First-principles data

At the r2SCAN level, orthorhombic Ba6Ir2In (space group Immm) shows a states at the Fermi level per eV per atom of its element (Ba 5d) of 0.36, a states at the Fermi level per eV per atom of its element (Ir 5d) of 0.38, a states at the Fermi level per eV per atom of its element (In 5s) of 0.013 and a states at the Fermi level per eV per atom of its element (In 5p) of 0.91. At the vdW-DF-cx level, monoclinic Ni3Sn4 (space group C2/m) shows a volume of 17.6 Å³/atom. Experimentally, it has a volume of 17.86 Å³/atom (diffraction). At the PET-OMat-S (machine-learned potential) level, Co3Ga2Al (space group P4/mmm) shows a lowest optical phonon at the zone centre (negative if imaginary) of 127.4 cm⁻¹. At the r2SCAN+rVV10 level, the (40-1) surface of monoclinic OF (space group C2) shows a surface ionization energy of 9.55 eV. According to r2SCAN+rVV10, rhombohedral PuHICl (space group R3m) has a largest spin moment within a sphere of 4.33 μB. At the HISS+SOC level, the (101) surface of tetragonal PtTe (space group P4_2/mmc) (t_film = 10.2 Å) shows a surface electron affinity of 4.68 eV. According to r2SCAN, orthorhombic VCr2Si6 (space group C222) has a nearest neighbours (Cr–Si) of 2.44 Å, a nearest neighbours (Si–Si) of 2.44 Å and a nearest neighbours (V–Si) of 2.47 Å. At the r2SCAN+rVV10 level, orthorhombic Sr4SnSbO (space group Cmcm) shows a states at the Fermi level per eV per atom of its element (Sr 4d) of 0.22, a states at the Fermi level per eV per atom of its element (Sn 5s) of 0.014, a states at the Fermi level per eV per atom of its element (Sn 5p) of 1.95, a states at the Fermi level per eV per atom of its element (Sb 5s) of 0.003, a states at the Fermi level per eV per atom of its element (Sb 5p) of 0.32 and a states at the Fermi level per eV per atom of its element (O 2p) of 0.026. At the HSE06 level, B on Si's site in Al4SiC4 (space group P63mc) (remark: further charges may be stable) shows a transition level above valence band (0/-1) of 0.54 eV and a transition level below conduction band (0/-1) of 1.39 eV. At the r2SCAN+U+rVV10 level, MnGaIBr4 (space group P-1) shows a quadrupole coupling size (Ga) of 12.3 MHz, a highest NQR line (Ga) of 6.25 MHz, a field gradient Vzz (I) of -22.9 ×10²¹ V/m², a field gradient's asymmetry (I) of 0.20, a quadrupole coupling size (I) of 381 MHz and a highest NQR line (I) of 113 MHz. According to r2SCAN, MnCo2Pt8 (space group C2/m) has a mean Bader charge (Mn) of 1.11 e, a mean Bader charge (Co) of 0.70 e and a mean Bader charge (Pt) of -0.31 e. According to r2SCAN+rVV10, LiIn2GeBr5 (space group Cmc21) has a formation energy of -0.88 eV/atom. According to HSE06, CsCl-type NdCd (remark: doubtful: the run may have ended in a false, metastable or unconverged electronic or spin state) has a volume of 32.2 Å³/atom. At the CAM-B3LYP level, monoclinic Ba6BiB3S12 (space group P2_1/c) (lattice parameters and atomic positions from r2SCAN+rVV10) shows a computed band gap of 6.28 eV. At the r2SCAN level, rhombohedral Ba12RhAu6 (space group R-3) shows a plasma frequency of 1.47 eV, a rms Fermi velocity of 2.38 ×10⁵ m/s, a resistivity times mean free path of 58.4 ×10⁻¹⁶ Ω m², a lowest plasma frequency of 1.35 eV, a highest plasma frequency of 1.68 eV and a resistivity times mean free path along best axis of 46.7 ×10⁻¹⁶ Ω m². At the HSE06 level, O-site N complexed with O-site N in alpha-quartz GeO2 (space group P3_121) shows a binding energy (positive if they attract) (N_O(0) + N_O(+1) → N_O–N_O(+1)) of 2.91 eV, a binding energy (positive if they attract) (N_O(0) + N_O(0) → N_O–N_O(0)) of 1.20 eV and a binding energy (positive if they attract) (N_O(-1) + N_O(-1) → N_O–N_O(-2)) of -0.51 eV. According to HSE06, Ti-site W in tetragonal BaTiO3 (space group P4mm) (remark: further charges may be stable; By its imaginary polar vibration the perfect crystal would distort at 0 K, and these numbers are for the undistorted form) has a zero phonon line (hole capture at charge +1) of 2.89 eV, a relaxation energy (hole capture at charge +1) of 0.85 eV, a mean phonon energy (hole capture at charge +1) of 82 meV, a lower bound on the Huang Rhys factor (hole capture at charge +1) of 10.3, a classical barrier to nonradiative capture (hole capture at charge +1) of 1.24 eV and an emission peak if radiative (hole capture at charge +1) of 2.05 eV. At the r2SCAN+rVV10 level, I-42d CdSiAs2(101) on I-42d ZnGeAs2(101), fit 2 (remark: not checked against measurements) shows a valence offset (film less substrate) of -0.27 eV and a conduction offset (film less substrate) of 0.25 eV. According to r2SCAN, cubic La4Rh7Bi6 (space group Im-3m) has a superconducting gap of 0.14 meV, a gap spread of 49 %, a London penetration depth of 98 nm, a coherence length of 310 nm, a Sommerfeld coefficient with phonon enhancement of 35 mJ/(K² mol of formula units) and a states of both spins at Fermi level of 0.57 per eV per atom. At the r2SCAN+rVV10 level, hexagonal K3RaBr4 (space group P6_3/mmc) shows a states at the Fermi level per eV per atom of its element (Ra 6d) of 0.33 and a states at the Fermi level per eV per atom of its element (Br 4p) of 0.006. At the r2SCAN level, rhombohedral Mg2Rh3Sn2 (space group R3m) shows a plasma frequency of 4.81 eV, a rms Fermi velocity of 5.36 ×10⁵ m/s, a resistivity times mean free path of 12.3 ×10⁻¹⁶ Ω m², a lowest plasma frequency of 3.78 eV, a highest plasma frequency of 5.24 eV and a resistivity times mean free path along best axis of 10.2 ×10⁻¹⁶ Ω m². According to PBEsol, Mg2AuAg (space group Fm-3m) has a density of states within about 0.2 eV of the Fermi level of 0.268 states/eV per atom, a mean Fermi velocity of 12.78 10⁵ m/s, a shear modulus (Hill average) of 32.94 GPa, a Young's modulus (Hill average) of 87.43 GPa, an elastic constant C11 of 102.2 GPa and an elastic constant C12 of 75.50 GPa. At the r2SCAN level, tetragonal SrMgAuSn2 (space group I-4m2) shows a volume of 26.0 Å³/atom. At the HSE06 level, monoclinic Mo3WO12 (space group Cm) shows a computed band gap of 2.98 eV. According to r2SCAN + SOC, holes in BaSrZnAs2 (space group Cmc21) (remark: The undoped crystal's own electrons and holes change the coefficient by 10 μV/K or more up to 10¹⁸ per cm³ at 900 K, and the second set's often at heavier doping and lower temperature too. Those values hang on the gap, and on giving electrons and holes the same relaxation time. r2SCAN usually makes a gap too narrow. HSE06 gives these bands a gap of 1.08 eV) has a Seebeck coefficient at 900 K (doping 1e+18 per cm³) of 424 μV/K, a Seebeck coefficient at 900 K (doping 1e+19 per cm³) of 414 μV/K, a Seebeck coefficient at 900 K (doping 1e+20 per cm³) of 235 μV/K and a Seebeck coefficient at 900 K (doping 1e+21 per cm³) of 97 μV/K. At the r2SCAN level, tetragonal Ti2FeRh5B2 (space group P4/mbm) shows a density of 9.11 g/cm³. At the HSE06 + SOC level, positive charge carriers (holes) in tetragonal BaSr2AlO4F (space group I4/mcm) shows a Seebeck coefficient at 600 K (doping 1e+18 per cm³) of 749 μV/K, a Seebeck coefficient at 600 K (doping 1e+19 per cm³) of 551 μV/K, a Seebeck coefficient at 600 K (doping 1e+20 per cm³) of 353 μV/K and a Seebeck coefficient at 600 K (doping 1e+21 per cm³) of 163 μV/K. At the r2SCAN level, the (001) surface of orthorhombic CaZn2Ga (space group Amm2) (remark: on the second side of (001), next to Ca and Zn) shows a barrier to splitting adsorbed N2 in r2SCAN of 1.20 eV, a barrier to splitting gaseous N2 in r2SCAN of 0.91 eV, an energy of N2's fragments side by side in r2SCAN of 0.39 eV and a transition-state energy for splitting N2 in r2SCAN of 0.91 eV. According to r2SCAN+rVV10, Rb2BiPuSe4 (space group P2/m) has a mean Bader basin volume (Rb) of 28.6 Å³, a mean Bader basin volume (Bi) of 24.3 Å³, a mean Bader basin volume (Pu) of 22.0 Å³ and a mean Bader basin volume (Se) of 37.6 Å³. According to r2SCAN+rVV10 shifted to the HSE06 gap, monoclinic C8H12N6O4 (space group P2_1/c) has an onset of direct absorption at 1 per μm of 6.54 eV, a computed onset above band gap of 0.06 eV, an onset of direct absorption at 10 per μm of 6.76 eV, a direct absorption at 589 nm of 0.00 per μm and an efficiency of an ideal solar cell 0.5 μm thick by direct absorption of 0.0 %. At the r2SCAN level, orthorhombic Au2Zn (space group Cmcm) shows a plasma frequency of 7.49 eV, a rms Fermi velocity of 12.5 ×10⁵ m/s, a resistivity times mean free path of 11.2 ×10⁻¹⁶ Ω m², a lowest plasma frequency of 6.84 eV, a highest plasma frequency of 7.93 eV and a resistivity times mean free path along best axis of 10.1 ×10⁻¹⁶ Ω m². At the r2SCAN level, orthorhombic WRu2Ir (space group Amm2) shows a wavelength (dip in reflectance) of 690 nm and a reflectance (dip in reflectance) of 59 %.